First-principles data

Zr5MnPb3 (P63/mcm); r2SCAN; V/N: 22.0 Å³/atom
perovskite KMgF3 (Pm-3m), at 3 GPa; PBEsol (remark: without LO-TO splitting); highest Γ-point phonon frequency: 512 cm-1; vs experiment: KMgF3 (Pm-3m) at ambient pressure: highest zone-centre phonon = 456.7 cm⁻¹ (single crystal, infrared reflectivity at room temperature)
MgCN2 (magnesium carbodiimide) (No. 166); LDA; computed band-gap energy: 3.69 eV
PrPd6Si4 (P-6m2); r2SCAN; bulk resistivity at room temperature: 33.2 uOhm cm
NaMn2O4 (C2/m); r2SCAN+U; density: 4.34 g/cc; DOS(EF): 0.38 per eV per atom
PtAs2 (platinum diarsenide) (No. 205); PBEsol; computed smallest direct gap: 0.987 eV
BaAs (barium arsenide) (No. 62); PBE; density: 5.49 g/cc; energy relative to competing phases: 105 meV per atom; E_coh: 3.41 eV atom⁻¹
SnGeSe2, sheet; GLLB-SC (remark: doubtful: the k-points may have missed a band edge, or a crossing of bands); computed band-gap energy: 1.60 eV